DFT results

CsCl-type indium monotelluride by r2SCAN meta-GGA => calculated bandgap 0.00 eV; vs expt.: InTe (tetragonal TlSe-type, I4/mcm): band gap = 0.4 eV (77 K, scanning tunnelling spectroscopy)
cobalt tellurite (Pnma) by r²SCAN+U => calculated bandgap 2.84 eV
rock-salt calcium selenide by DFT-LDA => calculated bandgap 1.70 eV; vs expt.: band gap = 3.85 eV (NaCl structure, 2 K, indirect, X-Gamma)
Ru2CB (R-3m) by DFT (PBE) => calculated bandgap 0.00 eV